Simulation summary

Formula & Space group & Functional & Atomic volume [Å3/atom] & measured \\
\hline
CdSr$_2$Sb$_2$ & Cmc2$_1$ & HSE06 & 34 & - \\
Ga$_4$Au$_3$IrLa$_2$ & P-4m2 & r²SCAN & 20 & - \\
Ru$_2$LuSi$_2$ & I4/mmm & PET-OMAD-S (machine-learned potential) & 16 & volume = 16.11 Å³/atom (diffraction) \\
AlBP$_2$ & R3m & PET-MAD-S 1.6 (machine-learned potential) & 16 & - \\